At the DFT-r2SCAN level, K₂Ca₂Si₂O₇ (space group P-31m, No. 162) shows a m_h (∥ ab) of 8.1 mₑ and an effective hole mass along the crystallographic c axis of 2.5 mₑ.

At the r2SCAN+rVV10 level, C₉H₆BrNO (space group C2/c, No. 15) shows a formation energy of -0.09 eV/atom.

According to DFT-PBEsol, thallium(I) nitrate (TlNO₃) (space group R3m, No. 160) has a bulk elastic modulus of 17 GPa. As measured, TlNO3 (Pnma) has a bulk modulus of 23.5 GPa.

At the r2SCAN shifted to the HSE06 gap with spin–orbit coupling level, BiAsO4 (space group I41/a) shows a refractive index n (λ → ∞) of 2.21, an ε_∞ of 4.90, an index of refraction n for 589 nm light of 2.29, a long-wavelength Δn of 0.027, an optical anisotropy Δn (589 nm) of 0.029 and an Abbe no. of 20. Measurements on BiAsO4 (I41/a) find a refractive index of 2.2 (β, at 589 nm, only one index listed).

At the r2SCAN+rVV10 level, Zn4(P2Se6)3 (space group C2/m) shows a P–Se nearest-neighbor distance of 2.16 Å and a Zn–Se nearest-neighbor distance of 2.43 Å.

According to DFT-r2SCAN, Ni5Ir3 (space group P4/mmm) has a magnetic moment of 0.49 Bohr magnetons per atom.

At the r2SCAN with HSE06 band edges level, H in an interstitial position (Hᵢ) in LaY₇O₁₂ (space group C2/c, No. 15) (remark: further charges may be stable) shows a (+/-) thermodynamic transition level above the valence band edge of 3.27 eV and a (+/-) thermodynamic transition level below the conduction band edge of 2.30 eV.

At the optB86b-vdW level, Rb₂NaTa₃O₉ (space group P-3m1, No. 164) (remark: doubtful: it includes the strain energy of another functional's geometry) shows a formation energy of -2.83 eV/atom.

At the DFT-r2SCAN level, the (11-20) face of Y₃Rh₂AgIn₃ (space group P-62m, No. 189) (terminated by 2 In over Rh₂Ag and, on the other side, terminated by In over 2 Y) shows an average surface energy of the two slab faces of 1.28 J/m^2 and a half the trace of the mean surface stress tensor (tensile positive) of 1.6 N/m.

According to DFT-r2SCAN, ZrCoSn (space group Pnma, No. 62) has an unsigned on-site spin magnetic moment (Co, w/ SOC) of 0.92 Bohr magnetons.

At the DFT-r2SCAN level, FeIr₃ (space group Imm2, No. 44) shows a mean atomic volume of 13.8 A^3/atom.

At the AM05 level, MgV₂B₆ (space group P6/mmm, No. 191) shows a DOS within ~0.2 eV of E_F of 0.255 states/eV per atom.

According to DFT-r2SCAN, BaBiO2I (space group Cmcm) has an ε_∞ of 4.36, an ionic dielectric constant of 7.59, an optical index n of 2.09, a birefringence of 0.152, a reflectance R (hν < E_g) of 0.124 and an optical polarizability of 16.1 Å³ per formula unit.

According to DFT-r2SCAN, BaHfSi₃O₉ (space group P-6c2, No. 188) (at 300 kelvin) has a cubic anharmonic force as a percentage of the harmonic force at classical thermal displacements of 14, a percentage of the inverse lifetime of heat-carrying phonons due to four-phonon collisions of 7 and a coherences' conductivity κ_C as a percentage of total lattice thermal conductivity of 11.

According to DFT-r2SCAN, the (100) face of Pt₄PdCu₄ (space group I4/mmm, No. 139) (8.0 Å thick film) has a DOS within ~0.2 eV of E_F of 0.815 states/eV per atom.

At the DFT-r2SCAN level, Nb3CrRu2 (space group P4/mmm) shows a formation energy of -0.18 eV/atom.

At the DFT-r2SCAN level, Th₇Os₃ (space group P6₃mc, No. 186) shows an unscreened intraband plasma energy of 1.96 eV, a minimum Drude plasma frequency over polarization directions of 1.90 eV, an energy of the lowest plasmon mode of 13.23 eV, a plasmonic quality factor −ε_1/ε_2 at 633 nm of 0.35, a solar energy absorption of an opaque layer of 33 % and a T_vis of a 10 nm film of 18 %.

According to r2SCAN+U, KWO(P₂O₇) (space group P2₁/c, No. 14) has an elastic tensor component C11 of 76.9 GPa, an elastic tensor component C12 of 27.0 GPa, an elastic tensor component C13 of 18.8 GPa, an elastic tensor component C22 of 85.2 GPa, an elastic tensor component C23 of 26.8 GPa and an elastic tensor component C33 of 57.9 GPa.

According to HSE06+D3, carbon dioxide (CO₂) (space group P4₂/mnm, No. 136) (under 2 GPa pressure) (remark: without LO-TO splitting) has an ω_max(Γ) of 2436 cm^-1. When CO2 (alpha-CO2 (cubic), Pa-3) is measured, the highest zone-centre phonon is 2344 cm⁻¹ (film, 65 K, infrared transmission spectroscopy).

According to DFT-r2SCAN, KLaP4O12 (space group P21) has a Pugh's ductility index (B/G) of 1.36, a longitudinal sound velocity v_L of 5.19 km s⁻¹, a transverse sound velocity of 3.16 km s⁻¹, an average speed of sound of 3.49 km s⁻¹, a Debye temperature (Θ_D) of 429 K and a minimum lattice thermal conductivity of 1.1 W/(m·K).

At the DFT-HSE06 level, LaCuZnAs2 (space group P3m1) shows a calculated lowest direct bandgap of 1.08 eV and a calculated SOC-corrected band gap of 0.41 eV.

At the DFT-r2SCAN level, La₃Pd₂Al₉ (space group Immm, No. 71) shows an elastic tensor component C11 of 167 GPa, an elastic tensor component C12 of 55.9 GPa, an elastic tensor component C13 of 47.4 GPa, an elastic tensor component C22 of 92.8 GPa, an elastic tensor component C23 of 58.4 GPa and an elastic tensor component C33 of 157 GPa.

At the r2SCAN+U level, NiGe(BO₃)₂ (space group R-3, No. 148) shows a modulus of elasticity in shear of 111 GPa and an elastic modulus (E) of 281 GPa.

At the DFT-HSE06 level, CaS2O7 (space group P-1) shows a calculated bandgap of 7.68 eV.